Ga3AlN4 in P3m1, +1.6% uniaxial strain along [0001], other dimensions held | HSE06@PBE | calculated E_g (direct): 3.388 eV [lab value: Ga3AlN4 (alloy, P63mc): band gap = 3.95 eV (film, 106 nm, 300 K, spectroscopic ellipsometry)]